Calculated properties

* (112) Ba$_4$O$_4$Sr surface (I4mm, no. 107): r2SCAN meta-GGA γ$_{surf}$ 0.3 J/m²
* Zn$_{0.625}$Cd$_{0.375}$S (P6$_3$mc, no. 186), random solid solution: r²SCAN+rVV10 mean nearest-neighbor Cd–S bond distance 2.51 Å, mean nearest-neighbor Zn–S bond distance 2.34 Å
* Pb3GeO5 (P21), O vacancy, site 2a at 0.12 0.69 0.89: r²SCAN with HSE06 band edges (2-/1-) CTL above the VBM 3.14 eV, (2-/1-) CTL below the CBM 0.16 eV
* Ca$_2$NRuZn (P4/mmm, no. 123): r2SCAN meta-GGA main component V$_{zz}$ of the EFG tensor at Ca -4.32 ×10²¹ V/m², quadrupole asymmetry parameter for calcium 0.64, absolute value of eQV_zz/h at the calcium nucleus 4.26 MHz, highest ν$_{NQR}$(Ca) 0.874 MHz, main component V$_{zz}$ of the EFG tensor at Ru -19.9 ×10²¹ V/m², quadrupole asymmetry parameter for ruthenium 0.00
* Ba3Lu4O9 (R3), O vacancy, site 9b at 0.0 0.54 0.58: r²SCAN with HSE06 band edges (remark: further charges may be stable) (1+/2+) CTL above the VBM 3.13 eV, (1+/2+) CTL below the CBM 1.87 eV, (0/1+) CTL above the VBM 3.92 eV, (0/1+) CTL below the CBM 1.08 eV
* CoMgO$_{24}$P$_6$Sn$_2$V$_3$ (P1, no. 1): r²SCAN+U shifted to the HSE06 gap theoretical energy difference ΔE (absorption onset minus band gap) 0.01 eV, lowest photon energy with direct absorption coefficient α$_{dir}$ ≥ 10 μm⁻¹ 1.78 eV, direct contribution to the absorption coefficient at 589 nm 1.3 per μm, η$_{max}$ of an ideal 0.5 μm thick solar cell (direct transitions only) 16.0 %
* Sc$_4$SrTe$_6$ (Cmcm, no. 63): r²SCAN+rVV10 ⟨V$_{Bader}$⟩(Sr) 19.8 Å³, ⟨V$_{Bader}$⟩(Sc) 12.3 Å³, ⟨V$_{Bader}$⟩(Te) 40.7 Å³
* 1T-CrTe2 (P-3m1): r²SCAN+rVV10 μ$_{0M}$ 0.38 T, degree of spin polarisation at the Fermi energy 29 % [observed: saturation moment per atom = 0.5667 μB]
* Mo$_6$Nb$_2$W (C2/m, no. 12): DFT (PBEsol) electronic DOS in a window of about ±0.2 eV centered on the Fermi energy 0.524 states/eV per atom, polycrystalline shear modulus in the Voigt-Reuss-Hill approximation 116.4 GPa, isotropic Young's modulus in the Voigt–Reuss–Hill (VRH) scheme 304.5 GPa, ν$_{VRH}$ 0.307, longitudinal sound velocity v$_l$ (polycrystalline) 6.157 km/s, v$_t$ (polycrystal) 3.246 km/s
* amorphous B60N40 at 2.585 g/cm³: r²SCAN+rVV10 (remark: a learned potential made the glass) modulus of elasticity 348 GPa, mean coordination number (MCN) 3.63, bond length averaged over all bonds 1.561 Å, ΔE$_f$ -0.666 eV per atom, pressure 0.65 GPa
* CoO$_6$Sr$_2$Ta (Fm$\bar{3}$m, no. 225): TASK strong-absorption edge at α = 10 × 10⁴ cm⁻¹ 3.184 eV, reflectivity at 589 nm 18.18 %, optical constant n at 589 nm 2.482, optical extinction coefficient at a wavelength of 589 nm 0.102, optical constant n at 193 nm 2.348, optical extinction coefficient at a wavelength of 193 nm 1.440
* Nb$_5$Te$_4$ (I4/m, no. 87): MS-B86bl electronic DOS in a window of about ±0.2 eV centered on the Fermi energy 0.584 states/eV per atom